First-principles data

When orthorhombic Ba$_{2}$Au$_{2}$Sn [Immm] (-3% (100) biaxial strain) is calculated with MACE-MPA-0 (machine-learned potential), the mean atomic volume is 30.4 A^3/atom.
We ran r2SCAN on cubic ThRu$_{4}$Sb$_{12}$ [Im$\bar{3}$] and found that its mean Bader atomic volume of thorium is 25.0 Å3, its mean Bader atomic volume of ruthenium is 19.1 Å3 and its mean Bader atomic volume of antimony is 25.2 Å3.
When triclinic Y$_{15}$CoSe$_{16}$S$_{16}$ [P1] is calculated with r2SCAN, the B$_{0}$ is 44 GPa.
When a film of SiZnO$_{3}$ on InGaAs$_{2}$ is calculated with r2SCAN with hybrid band edges (remark: a learned potential made the glass; this method failed its lab check), the CBO (barrier for electrons) is 2.108 eV and the VBO (barrier for holes) is 3.777 eV.
When Y2O2S [P63/mmc] is calculated with r2SCAN, the lowest zone-centre optic mode frequency (negative when imaginary) is 73.36 cm-1, the lattice thermal conductivity at room temperature, averaged over x, y and z is 14.98 W/mK, the κ$_{L}$ (⊥ c, 300 K) is 16.82 W/mK, the c-axis lattice thermal conductivity at room temperature is 11.29 W/mK and the average lattice thermal conductivity of the isotopically pure crystal at room temperature is 15.05 W/mK.
We ran r2SCAN on orthorhombic SrYCuSe$_{2}$S [Cmcm] (T = 300 K) and found that its median phonon group velocity (heat-carrying modes, minimum-κ direction) is 1.8 km s⁻¹ and its median relaxation time of heat-carrying phonons along the lowest-κ direction is 16 ps.
We ran r2SCAN on monoclinic AuAlS$_{2}$ [C2/c] and found that its mean Bader charge on gold atoms is 0.19 e, its mean Bader charge on aluminum atoms is 2.36 e and its mean Bader charge on sulfur atoms is -1.27 e.
We ran BEEF-vdW on orthorhombic NbPt$_{3}$ [Pmmn] and found that its DOS near E$_{F}$ (about ±0.4 eV) is 0.620 states/eV per atom.
When the Li$_{3}$PO$_{4}$(100)/BaMg$_{2}$Bi$_{2}$(10$\bar{1}$1) heterojunction is calculated with r2SCAN+rVV10 with HSE06 band edges, the valence-band edge of Li$_{3}$PO$_{4}$ above that of BaMg$_{2}$Bi$_{2}$ is -5.06 eV and the conduction-band edge of Li$_{3}$PO$_{4}$ above that of BaMg$_{2}$Bi$_{2}$ is 2.34 eV.
When monoclinic Fe$_{9}$Ir$_{3}$B$_{4}$ [Pm] is calculated with r2SCAN, the computed E$_{g}$ (with SOC) is 0.00 eV.
When orthorhombic ScGaAlN$_{3}$ [Imm2] (at 5 GPa) is calculated with evGW@r2SCAN, the computed minimum direct energy gap is 4.051 eV.
When rhombohedral CuInTe$_{2}$ (copper indium ditelluride) [R3m] is calculated with HSE06, the computed bandgap energy is 0.00 eV. As measured, CuInTe2 (I-42d) has a band gap of 0.93 eV (polycrystal, 295 K, diffuse reflectance).